| Crystal | Symmetry | System | Theory | Result | measured |
|---|---|---|---|---|---|
| AlB2GaO6 | R-3, rhombohedral | 600 K | DFT (r2SCAN) | third-order anharmonic force in classically sampled thermal configurations as a percent of the harmonic force 16; 4ph percentage of the scattering rate of heat-carrying modes 6; coherences' conductivity κC as a percentage of total lattice thermal conductivity 7 | - |
| yttrium iridate | Fd-3m, cubic | - | hybrid DFT (HSE06) | calculated energy band gap 0.00 eV | band gap = 0.4 eV (optical conductivity at low temperature) |